DFT results

Formula & Symmetry & Functional & Remark & Bulk modulus [GPa] & expt. \\
\hline
RhCa$_2$Ba & Cmcm, no. 63 & r2SCAN & - & 21 & - \\
RhTi$_3$C$_2$ & P6$_3$/mmc, no. 194 & r2SCAN & - & 221 & - \\
Co$_6$TiTa & Pmm2, no. 25 & r2SCAN & doubtful & 187 & - \\
Ti4FeRh & P4/mmm & PBEsol & - & 171 & - \\
La10Si8O3 & P6/mmm & r2SCAN & - & 84 & - \\
PdBaO$_3$ & Pm-3m, no. 221 & r2SCAN & - & 134 & - \\
C$_3$H$_6$BiI$_2$NS$_2$ & C2/c, no. 15 & r2SCAN+rVV10 & - & 11 & - \\
rutile SnO$_2$ & - & AM05 & - & 187 & bulk modulus 205 GPa \\
Al$_2$Ca$_3$N$_4$ & P2$_1$/c, no. 14 & r2SCAN & - & 113 & - \\
AlPd$_2$Hf$_2$Sb & I-42d, no. 122 & r2SCAN & - & 134 & - \\
MgCr2O4 & Cmcm & revPBE & - & 171 & bulk modulus 185.4 GPa (with its pressure derivative fixed at 4, by x-ray diffraction under pressure) \\
Ta$_2$MgSr$_3$O$_9$ & P-3m1, no. 164 & r2SCAN+rVV10 & - & 160 & - \\
KPd2F5 & Pnma & r2SCAN & - & 35 & - \\
Ca3Sc4O9 & R32 & r2SCAN & - & 145 & - \\
Sr2Ca3P4 & P21/c & r2SCAN & - & 52 & - \\
Y6PTe5 & C2/m & r2SCAN+rVV10 & - & 66 & - \\
Au₁₄ZnSn & P4/mmm & r2SCAN & - & 143 & - \\
Ru$_2$EuGe$_2$ & I4/mmm, no. 139 & r2SCAN & - & 107 & - \\
Ga$_2$CrTi$_8$ & Immm, no. 71 & r2SCAN & - & 105 & - \\
AlNi$_3$O$_6$ & P2$_1$/m, no. 11 & r2SCAN & - & 144 & - \\
ZnCd$_6$S$_7$ & R3m, no. 160 & PET-OMat-S (machine-learned potential) & - & 55 & - \\
antifluorite Rb2Se & Fm-3m & r2SCAN+rVV10 & - & 16 & - \\
C$_8$H$_8$ClN$_3$S & P-1, no. 2 & r2SCAN+rVV10 & - & 15 & - \\
WTiGe & P-62m, no. 189 & PET-OMAD-S (machine-learned potential) & - & 191 & - \\